Heat capacity at 300 K: theory against experiment

MgCr2O4 (Fd-3m): measured: 126.8 J/(mol K) (heat capacity, 298.15 K, evaluated compilation); 126.8 J/(mol K) (heat capacity, 298 K) | calculated: r2SCAN+U, quasi-harmonic to first order, at constant pressure, with the electrons' part, if any 124.6 J/(K mol MgCr2O4); r2SCAN, quasi-harmonic to first order, at constant pressure, with the electrons' part, if any 125.3 J/(K mol MgCr2O4); PET-OMat, quasi-harmonic to first order, at constant pressure, on a structure that the potential relaxed and DFT didn't, by a learned potential 128.1 J/(K mol MgCr2O4)
bcc V: measured: 24.9 J/(mol K) (heat capacity, 298.15 K, evaluated compilation) | calculated: DFT-PBE 24.79 J/(K mol V); DFT (r2SCAN) 24.65 J/(K mol V); DFT-PBEsol 24.59 J/(K mol V); DFT (LDA) 24.5 J/(K mol V)
Ca3(BO3)2 (R-3c): measured: 187.8 J/(mol K) (heat capacity, 298 K); 185 J/(mol K) (heat capacity, 300 K) | calculated: r2SCAN, quasi-harmonic to first order, at constant pressure, with the electrons' part, if any 190.3 J/(K mol Ca3(BO3)2); PBEsol, quasi-harmonic to first order, at constant pressure, with the electrons' part, if any 193.6 J/(K mol Ca3(BO3)2)
laurite (RuS2): measured: 62.2 J/(mol K) (heat capacity, pyrite type, 298 K); 60.81 J/(mol K) (heat capacity, powder, 298.15 K, adiabatic calorimetry); 14.861 cal/(mol K) (heat capacity, 298 K) | calculated: DFT-PBEsol 62.19 J/(K mol RuS2); DFT (r2SCAN) 62.64 J/(K mol RuS2); PET-OMAD-S (machine-learned potential) 63.18 J/(K mol RuS2)
InF3 (R-3c): measured: 92 J/(mol K) (heat capacity, 298 K) | calculated: PET-OMAD-S (machine-learned potential) 87.52 J/(K mol InF3); DFT-PBEsol 86.68 J/(K mol InF3)
CuCr2O4 (I41/amd): measured: 148.08 J/(mol K) (heat capacity, 298 K) | calculated: r2SCAN+U, quasi-harmonic to first order, at constant pressure, with the electrons' part, if any 130.9 J/(K mol CuCr2O4)
alpha-Fe2O3: measured: 103.9 J/(mol K) (heat capacity, 298.15 K, evaluated compilation); 104.6 J/(mol K) (heat capacity, 298 K); 103.8 J/(mol K) (heat capacity, α, 298 K); 103.85 J/(mol K) (heat capacity, haematite, 298 K) | calculated: r2SCAN, quasi-harmonic to first order, at constant pressure, with the electrons' part, if any 98.5 J/(K mol Fe2O3)
C15 LaAl2: measured: 73.71 J/(mol K) (heat capacity, 298 K) | calculated: r2SCAN, quasi-harmonic to first order, at constant pressure, with the electrons' part, if any 72.3 J/(K mol LaAl2); first-order quasi-harmonic phonons in HSE06 (with r2SCAN's k-mesh correction) 72 J/(K mol LaAl2); r2SCAN+rVV10, quasi-harmonic to first order, at constant pressure, with the electrons' part, if any 72 J/(K mol LaAl2); PET-OMAD-S (machine-learned potential) 71.85 J/(K mol LaAl2); DFT-PBEsol 72.15 J/(K mol LaAl2)
alpha-GaF3: measured: 89 J/(mol K) (heat capacity, 298.15 K); 89.01 J/(mol K) (heat capacity, 298 K) | calculated: DFT-PBEsol 83.12 J/(K mol GaF3); DFT (r2SCAN) 82 J/(K mol GaF3); PET-OMAD-S (machine-learned potential) 83.68 J/(K mol GaF3); first-order quasi-harmonic phonons in HSE06 (with r2SCAN's k-mesh correction) 83.2 J/(K mol GaF3)
cubic BAs (F-43m): measured: 34.99 J/(mol K) (heat capacity, 298 K); 31.4 J/(mol K) (heat capacity, zincblende, 300 K); 32.382 J/(mol K) (heat capacity, 298.15 K); 34.98 J/(mol K) (heat capacity, 300 K, handbook value) | calculated: DFT-PBE 34.82 J/(K mol BAs); DFT (LDA) 34.02 J/(K mol BAs); DFT-PBEsol 34.38 J/(K mol BAs); DFT (r2SCAN) 34.16 J/(K mol BAs); PET-OMAD-S (machine-learned potential) 34.82 J/(K mol BAs)
stishovite (SiO2) (P42/mnm): measured: 42.2 J/(mol K) (heat capacity, stishovite, 298 K, assessed from experimental data); 43.03 J/(mol K) (heat capacity, stishovite, 298 K, calorimetry); 42.93 J/(mol K) (heat capacity, stishovite, 298 K); 43.23 J/(mol K) (heat capacity, stishovite, 298 K) | calculated: DFT (LDA) 41.52 J/(K mol SiO2); DFT-PBEsol 42.36 J/(K mol SiO2); PET-OMAD-S (machine-learned potential) 42.81 J/(K mol SiO2); DFT (r2SCAN) 41.1 J/(K mol SiO2)
B2O3-I: measured: 62.93 J/(mol K) (heat capacity, α (hexagonal), single crystal); 62.8 J/(mol K) (heat capacity, 298.15 K, evaluated compilation) | calculated: r2SCAN, quasi-harmonic to first order, at constant pressure, with the electrons' part, if any 62.5 J/(K mol B2O3); a learned potential, quasi-harmonic to first order, at constant pressure, without any electrons' part, on a structure that the potential relaxed and DFT didn't 62 J/(K mol B2O3); a learned potential, quasi-harmonic to first order, at constant pressure, on a structure that the potential relaxed and DFT didn't 62 J/(K mol B2O3)
MnBr2 (P-3m1): measured: 75.31 J/(mol K) (heat capacity, 298 K) | calculated: r2SCAN+U+rVV10, quasi-harmonic to first order, at constant pressure, with the electrons' part, if any 73.8 J/(K mol MnBr2)
α-cristobalite SiO2 (P41212): measured: 10.56 cal/(mol K) (heat capacity, cristobalite (low-temperature form), 298 K); 44.21 J/(mol K) (heat capacity, α-cristobalite, 298 K); 45 J/(mol K) (heat capacity, low cristobalite, 298 K) | calculated: DFT-PBEsol 46.17 J/(K mol SiO2)
Cu2Sb (P4/nmm): measured: 18.35 cal/(mol K) (heat capacity); 76.6 J/(mol K) (heat capacity, 298 K); 76.8 J/(mol K) (heat capacity, 290 to 373 K, mean over 17-100 C) | calculated: DFT-PBEsol 75.42 J/(K mol Cu2Sb); PET-OMAD-S (machine-learned potential) 75.75 J/(K mol Cu2Sb)
normal spinel Mg2TiO4 (Fd-3m): measured: 129 J/(mol K) (heat capacity, 298 K); 30.75 cal/(mol K) (heat capacity, 298 K) | calculated: r2SCAN, quasi-harmonic to first order, at constant pressure, with the electrons' part, if any 128.1 J/(K mol Mg2TiO4)